| Crystal | Symmetry | Theory | Remark | ΔHf [eV per atom] | observed |
|---|---|---|---|---|---|
| orthorhombic RuPtGaAl | Pmmm | DFT-r2SCAN | - | -0.76 | - |
| orthorhombic TiNi5 | Cmmm | SCAN | doubtful: it includes the strain energy of another functional's geometry | -0.27 | - |
| orthorhombic Tl2Ni3S4 | Fmmm | DFT-r2SCAN | - | -0.48 | - |
| orthorhombic MnZn2H5 | Imm2 | DFT-r2SCAN | - | 0.01 | - |
| orthorhombic KLa2F7 | Cmmm | DFT (LDA) | doubtful: it includes the strain energy of another functional's geometry | -4.00 | - |
| rhombohedral Ba8Pd3Pt | R-3m | r²SCAN+rVV10 | - | -0.48 | - |
| monoclinic Ag3UBr2F6 | C2/m | r²SCAN+U | - | -2.21 | - |
| β-mercury(II) sulfide | - | DFT-HSE06 | - | -0.21 | formation enthalpy -46.7 kJ/mol (298.15 K, critically selected value) |